Calculations on Ni2Ag3Cu2 (C2/m) with MACE-MPA-0 (machine-learned potential) yield a mean atomic volume of 14 Å^3/atom. With r2SCAN meta-GGA, we obtain for Ca$_{6}$MgPd$_{2}$ (Immm) a mean atomic volume of 31 Å^3/atom. Calculations on Ba$_{2}$AuSb (R$\bar{3}$m) with GGA-PBEsol yield a mean atomic volume of 33 Å^3/atom. With r2SCAN+SOC, we obtain for ScNb$_{4}$Cu (P4/mmm) a mean atomic volume of 18 Å^3/atom. Calculations on TaNb$_{2}$AlB$_{8}$ (P6/mmm) with AM05 yield a mean atomic volume of 9 Å^3/atom. With r2SCAN meta-GGA, we obtain for Nb$_{8}$Ti (I4/mmm) a mean atomic volume of 18 Å^3/atom. Calculations on YCuAu$_{2}$ (P4/mmm) with HSE06 hybrid DFT yield a mean atomic volume of 19 Å^3/atom. Calculations on Ti2Co (Cmcm) with r2SCAN meta-GGA yield a mean atomic volume of 14 Å^3/atom. As measured, Ti2Co (Fd-3m) has a volume of 12.70 Å³/atom (diffraction). Calculations on C24H20ClNO2Te2 (P-1) with r2SCAN+D3(BJ) yield a mean atomic volume of 11 Å^3/atom. With GGA-PBEsol, we obtain for Tl$_{2}$HSBr (P4mm) a mean atomic volume of 25 Å^3/atom. With r2SCAN meta-GGA, we obtain for LaSiAs$_{3}$ (Pna2$_{1}$) a mean atomic volume of 24 Å^3/atom. In the lab, LaSiAs3 (Pbca) shows a volume of 23.89 Å³/atom (diffraction). With r2SCAN+rVV10, we obtain for PmY$_{2}$In$_{3}$Te$_{6}$ (C2/m) a mean atomic volume of 34 Å^3/atom. Calculations on TaNbAsN (Pmm2) with HSE06 hybrid DFT yield a mean atomic volume of 14 Å^3/atom. With r2SCAN+U, we obtain for cobaltkieserite (CoSO$_{4}$·H$_{2}$O) a mean atomic volume of 10 Å^3/atom. In the lab, it shows a volume of 9.86 Å³/atom (diffraction). Calculations on NaUBr$_{6}$ (C2) with r2SCAN+U yield a mean atomic volume of 36 Å^3/atom. With r2SCAN+rVV10, we obtain for (HBr)2(HI) (Cmc21) a mean atomic volume of 24 Å^3/atom. With DFT-LDA, we obtain for LaNi2Si2 (I4/mmm) a mean atomic volume of 16 Å^3/atom. With HSE06+D3, we obtain for scheelite calcium wolframate a mean atomic volume of 13 Å^3/atom. In experiments on it, the volume is 13.03 Å³/atom (diffraction). Calculations on Cd3ZnSTe3 (R3m) with r2SCAN meta-GGA yield a mean atomic volume of 31 Å^3/atom. With r2SCAN meta-GGA, we obtain for La2C2N4IBr (Pm) a mean atomic volume of 18 Å^3/atom. With r2SCAN meta-GGA, we obtain for Sc4AsSb2Bi (P2/m) (at 0.5 GPa) a mean atomic volume of 24 Å^3/atom. With r2SCAN meta-GGA, we obtain for Ti3Pt12Cu (P4/mmm) a mean atomic volume of 15 Å^3/atom. Calculations on Pt$_{3}$ZnSb$_{2}$ (Cmcm) with SOGGA11 yield a mean atomic volume of 20 Å^3/atom. Calculations on In$_{2}$TeSe (Cm) with vdW-DF3-opt2 yield a mean atomic volume of 33 Å^3/atom.